DFT results

With r2SCAN+rVV10, we obtain for AlMn3As3 (Cm) a V/N of 18.8 A^3/atom.
Calculations on Pt7CaSr2Si2 (R-3m) with r²SCAN yield a volume-specific absorption cross-section σ_abs/V of a small sphere in H₂O (400–700 nm) of 23 μm²/μm³ and a volume-specific absorption cross-section σ_abs/V of a small sphere in H₂O (700–1350 nm) of 4.3 μm²/μm³.
With PBEsol + spin-orbit coupling, we obtain for Mo3Sb7 (Im-3m) a ħω_p of 2.0 eV, a root-mean-square Fermi velocity of 0.18 ×10⁶ m/s, a N(E_F) for both spins of 0.99 per eV per atom, a dimensionless electron–phonon coupling (EPC) strength λ of 0.89, an electron-phonon coupling parameter for transport of 0.93 and a λ_tr-weighted median phonon energy of 14 meV. Measurements on it find an electron–phonon coupling constant of 0.57 (polycrystal, by McMillan's formula, McMillan equation).
Calculations on AuGd2 (Pnma) with r²SCAN yield a stiffness matrix element C11 of 74.4 GPa, a stiffness matrix element C12 of 41.7 GPa, a stiffness matrix element C13 of 52.2 GPa, a stiffness matrix element C22 of 92.1 GPa, a stiffness matrix element C23 of 50.2 GPa and a stiffness matrix element C33 of 98.5 GPa.
With r2SCAN+U, we obtain for KPuMo2O8 (P-3m1) a n(Mo 4d) per atom summed over filled states of 3.4, a molybdenum 4d band centre (filled states only, valence band top at zero) of -6.11 eV, a n(O 2p) per atom summed over filled states of 4.7 and an oxygen 2p band centre (filled states only, valence band top at zero) of -4.49 eV.
Calculations on La8Zn2Al (C2/m) with r²SCAN yield an absorptive part of the interband relative permittivity at 3 eV of 9.2 and an absorptive part of the interband relative permittivity at 5 eV of 4.3.
With r²SCAN, we obtain for MgCu2O4 (I4_1/amd) (at a temperature of 600 K) a cubic anharmonicity of the forces at classical thermal amplitudes as a percentage of the harmonic term of 23, a percentage contribution of four-phonon processes to the scattering of heat-carrying phonons of 14 and a wave-like tunneling share of κ_L in percent of 8.
Calculations on a nitrogen dopant on an oxygen site in SrBa5O6 (C2/m) (Wyckoff site 4i, x = 0.26, y = 0, z = 0.75) with r2SCAN with HSE06 band edges yield a transition level ε(-/0) measured from the VBM of 2.23 eV and a transition level ε(-/0) measured down from the CBM of 1.25 eV.